DFT results

Within MACE-MPA-0 (machine-learned potential), Y3HfAl8 (space group P3m1) is found to have a volume per atom of 19.6 Å3/atom.

As1 Be1 Ge1 P1 (space group Cc) was studied in r²SCAN with spin–orbit coupling (remark: The undoped crystal's own electrons and holes change the coefficient by 10 μV/K or more up to 10¹⁸ per cm³ at 900 K, and the second set's often at heavier doping and lower temperature too. Those values hang on the gap, and on giving electrons and holes the same relaxation time. r2SCAN usually makes a gap too narrow. HSE06 gives these bands a gap of 1.33 eV), where its undoped electrical conductivity over relaxation time at 600 K equals 0.00061 ×10¹⁸ per Ω m s and its undoped electrical conductivity over relaxation time at 900 K equals 0.025 ×10¹⁸ per Ω m s.

C1 Ce2 N4 (space group P-3m1) was studied in r2SCAN, where its electron DOS mass m_de equals 27 m_e, its effective density of states for electrons at T = 300 K equals 3.5e+21 cm^-3, its spacing of the two lowest CBs equals 0.05 eV, its hole eff. mass equals 1.6 m_e, its density of states effective mass of holes equals 4.7 m_e and its VB effective density of states at 300 K equals 2.6e+20 cm^-3.

gadolinium iridium silicide (GdIrSi) (space group Pnma) was studied in r2SCAN, where its volume per atom equals 18.2 Å3/atom.

As1 In4 N1 P2 (space group P3m1) (on the lattice of In4NP2Sb) was studied in PBEsol, where its lowest Γ-point phonon frequency excluding acoustic modes (imaginary reported as negative) equals 39.90 cm⁻¹.

B2 CuZr (+4.5% uniaxial strain along [111], other dimensions held) was studied in MEAM (force field), where its elastic strain energy equals 20.05 meV per atom and its uniaxial stress (tension positive) equals 7.721 GPa.

Within r²SCAN with HSE06 band edges, a N-for-O substitution in rutile stannic oxide (space group P4_2/mnm) (remark: further charges may be stable) is found to have a zero-phonon line (ZPL) for hole capture at q = -1 of 2.57 eV, a Franck–Condon shift for hole capture at charge -1 of 0.89 eV, an avg. phonon energy (h⁺ capture at q = -1) of 54 meV, a HR factor S, lower limit (h⁺ capture, charge state -1) of 16.6, a crossing-point barrier for nonradiative multiphonon hole capture by the center in charge state -1 of 0.79 eV and a vertical emission energy for radiative hole capture by the -1 state of 1.67 eV.

C8H12Cl4N4S2Zn (space group P-1) was studied in r²SCAN+rVV10, where its electric field gradient (EFG) V_zz at zinc nuclei equals -0.89 ×10²¹ V/m², its η_Q(Zn) equals 0.33, its magnitude of C_Q(Zn) equals 2.62 MHz and its highest NQR transition frequency for Zn equals 0.770 MHz.

cesium potassium gold arsenide (CsK2Au3As2) (space group R-3m) was studied in r²SCAN+rVV10, where its electron DOS mass m_de equals 0.24 m_e, its effective density of states for electrons at T = 300 K equals 3e+18 cm^-3, its spacing of the two lowest CBs equals 0.63 eV, its hole eff. mass equals 0.51 m_e, its density of states effective mass of holes equals 1.1 m_e and its VB effective density of states at 300 K equals 3e+19 cm^-3.

Measurements on GaAs0.5P0.5 (alloy, F-43m) find a band gap of 2.0 eV (300 K). Measurements on GaAs0.5P0.5 (alloy, F-43m) find a smallest direct gap of 2.04 eV (polycrystal, 1e+17 carriers per cm³, 300 K, electroreflectance). CuPt-ordered GaAs0.5P0.5 was studied in HSE06, where its calculated smallest direct band-gap energy E_g,dir equals 1.92 eV and its calculated fundamental gap including spin–orbit effects equals 1.82 eV.

The (10-11) surface of titanium dibromide (space group P-3m1) (top layer Br, then Ti) was studied in r²SCAN+U+rVV10, where its outward displacement of the outermost Br atoms relative to the slab centre equals 0.05 Å.

Within SevenNet-0 (machine-learned potential), ordered Cs2.5K0.5Bi (space group P-6m2) is found to have a second-order elastic constant C44 of 3.92 GPa, a ν_H of 0.307, a longitudinal wave velocity of the polycrystalline aggregate of 2.006 km/s, an isotropic aggregate V_S of 1.059 km/s and a Debye temperature derived from elastic moduli of 92.26 K.

Within r²SCAN+rVV10, La5BiS4 (space group I4/mmm) is found to have a wavelength of the dip in R(λ) of 390 nm and a reflectivity at the dip of 17 %.

stannite-type Cu2HgSnTe4 (-1.2% uniaxial strain along [001]) was studied in LDA, where its calculated band gap equals 0.00 eV.

Within r2SCAN, Ni2Pd2Au intermetallic (space group P-3) (remark: the magnetic order is undecided) is found to have a net magnetic moment μ of 0.37 μB per atom.

Within r2SCAN, zinc beryllium sulfide (Zn4BeS5) (space group I-4m2) is found to have a powder SHG coefficient of 6.48 pm/V, a largest nonlinear optical coefficient d with fundamental and second harmonic polarised in the same direction of 8.86 pm/V and a Miller δ of 0.079 pm/V.